DFT results

At the r2SCAN+rVV10 level, CsCd4Sb3 (space group P4/mmm) shows a calculated band gap with spin-orbit coupling of 0.00 eV.

According to DFT-r2SCAN, NaVN2 (space group I-42d) has an energy above hull of 11 meV/atom, a cohesive energy of 4.74 eV/atom and a density of 3.15 g/cm³.

According to r2SCAN+U+rVV10, K2LiMnCl5 (space group Cmc21) has a magnetic moment of 0.00 μB/atom.

At the DFT-r2SCAN level, the chlorine interstitial in a-Si36.36O45.45N18.18 (site-to-site average) (remark: the same calculation in HSE06 failed its lab check in oxides; a learned potential made the glass) shows a transition level above valence band (+1/0) of 0.14 eV and a transition level above valence band (0/-1) of 0.88 eV.

According to DFT-r2SCAN, Hf2Co7 (space group Fmmm) has a site moments (Hf) of -0.28 μB.

At the DFT-r2SCAN level, CrSbTe (space group P213) shows an electron effective mass of 1.30 m_e.

According to r2SCAN, against HSE06's band edges, gallium substituting for zirconium in magnesium zirconium trioxide (space group R3c) has a defect's acceptor level, above the valence-band top of 1.52 eV and a defect's deepest level, from the nearer band edge of 1.52 eV.

At the DFT-r2SCAN level, SrBi7Ti6O24 (space group P1) shows a net spin moment (with spin-orbit coupling) of 1.00 μB per formula unit.

At the rSCAN level, Pb2Hf2ZrO8 (space group C2/m) shows a volume of 15.8 Å³/atom.

At the DFT-r2SCAN level, VCoP (space group Pnma) (remark: The state that began with all its spins parallel has moments of quite other sizes, and lies 33 meV per spin above this order in r2SCAN, which is far less than in the model. So its spins don't follow the model, and none of these values can be relied on) shows a Neel temperature of 374 K and a mean field temperature of 509 K.

According to r2SCAN with HSE06 band edges, crystalline NbTaC2 on amorphous ZrO2 (remark: a learned potential made the glass; doubtful) has a hole barrier of 3.847 eV.

According to DFT-PBEsol, a thin (001)-oriented layer of ScVSb (thickness ≈ 13 Å, indices referred to the ordered cell) has a density of states within about 0.2 eV of the Fermi level of 0.851 states/eV per atom.

According to DD-RSH-CAM, a selenium-on-oxygen antisite in Tb3ONSe2 (space group C2/m) (remark: 4f levels left out) has a transition level above valence band (+2/0) of 1.32 eV and a transition level below conduction band (+2/0) of 1.97 eV.

According to DFT-r2SCAN, Ag on Cd2SeTe(110) has an interface energy of 0.66 J/m².

At the r2SCAN+rVV10 shifted to the HSE06 gap level, C12H8CuN6O7 (space group C2/c) shows a refractive index at long wavelengths of 1.77, an electronic permittivity of 3.14, a refractive index at 589 nm of 1.81, a birefringence at long wavelengths of 0.341, a birefringence at 589 nm of 0.373 and a Abbe number of 24.

At the AM05 level, PbCdSTe (space group R3m) (+3% equibiaxial strain in (0001), other strain components zero) shows a calculated smallest direct gap of 0.575 eV.

In experiments on unstrained Ta2O5 (Pmmm), the volume is 12.73 Å³/atom (diffraction). At the DFT-r2SCAN level, tantalum(V) oxide (space group Pmmn) (+1.6% equibiaxial strain in (100)) shows a volume of 14.1 Å³/atom.

According to r2SCAN with HSE06 band edges, a vacant nickel site in Ti2Ni2GaSb (space group I-42d) (under the most favorable growth conditions for the defect) has a formation energy with Fermi level at valence band top (charge +3) of 1.17 eV, a formation energy with Fermi level at valence band top (charge +2) of 1.07 eV, a formation energy with Fermi level at valence band top (charge +1) of 1.14 eV and a formation energy with Fermi level at valence band top (charge 0) of 1.35 eV.

At the r2SCAN, from the optical spectrum level, Nb3Mo3AlSi (space group R3) shows a plasma energy of the free electrons of 2.43 eV.

At the r2SCAN+SOC level, NbVIr2Ge2 (space group Pm) shows a valence spin splitting of 0.00 meV, a valence spin splitting coefficient α of 0.05 eV Å and a conduction spin splitting of 0.00 meV.

At the DFT-r2SCAN level, kotulskite (palladium monotelluride) (space group P63/mmc) shows a states at the Fermi level of 0.53 per eV per atom.

At the DFT-HSE06 level, Na as an interstitial at the interface of Ge on Si0.25Ge0.75(001) (1.59×10¹⁴ per cm²) (remark: the alloy is an ordered stand-in) shows a segregation energy (from the interior of Si0.25Ge0.75) of 0.02 eV, a segregation energy (from the interior of Ge) of -0.03 eV and a partition energy (inside Ge less inside Si0.25Ge0.75) of 0.05 eV.

Experiment gives KOH (orthorhombic) a formation enthalpy of -425 kJ/mol. According to DFT-PBE, KOH (space group P21/c) has a formation energy of -1.33 eV/atom.

At the r2SCAN+rVV10 with HSE06 band edges level, a native barium interstitial in BaBi2O4 (space group C2/m) (remark: further charges may be stable) shows a transition level above valence band (+2/+1) of 3.62 eV, a transition level below conduction band (+2/+1) of 0.10 eV and a transition level below conduction band (+1/0) of 0.02 eV.